Task: estimate the HSE06 result for tetragonal K₃In₂Br₅ (I4/mmm) (+2.25% shear, axes [110] and [001]).
Answer: calculated band gap 2.52 eV

Q: What does HSE06 give for a random alloy of Pb0.622Mg0.378Se (Fm-3m)?
A: The calculated band gap is 1.67 eV.

Q: What does r2SCAN+SOC give for orthorhombic ordered CdSe₀.₅Te₀.₅ (Pmmn)?
A: The calculated band gap is 0.00 eV.

Experiment gives BaLi2GeS4 (tetragonal, I-42m) a band gap of 3.66 eV.
Task: estimate the HSE06 result for tetragonal BaLi₂GeS₄ (I-4).
Answer: calculated band gap 3.41 eV

Q: What does revPBE0 give for rhombohedral RbYSSe (R3m)?
A: The calculated band gap is 3.75 eV.

Task: estimate the HSE06 result for orthorhombic SrCu₂O₃ (Cmmm) (under 15 GPa pressure).
Answer: calculated band gap 0.00 eV

Measurements on Bi2O3 (β) find a band gap of 2.75 eV (powder, particles about 150 nm).
Q: What does DD-r2SCANH with spin-orbit coupling give for Bi2O3 (P32)?
A: The calculated band gap is 4.12 eV.

Q: What does HSE06 give for SrPbCdO2Br2 (Cm)?
A: The calculated band gap is 3.85 eV.

When Sc (P63/mmc) is measured, the band gap is 0 eV (a metal, no gap).
Task: estimate the HISS result for hcp scandium (P6₃/mmc).
Answer: calculated band gap 0.00 eV

Task: estimate the PBEsol result for rhombohedral Al₂B₃N₅ (R3m) (under 5 GPa pressure).
Answer: calculated band gap 2.51 eV

Task: estimate the GW (G₀W₀@r2SCAN) result for trigonal B₁₃C₃N₁₂ (P-3m1) (start: r²SCAN).
Answer: calculated band gap 2.13 eV

Task: estimate the PBEsol result for tetragonal Nb₅Te₄ (I4/m) ((001) biaxial strain, ε_∥ = +1%, ε_⊥ = 0).
Answer: calculated band gap 0.00 eV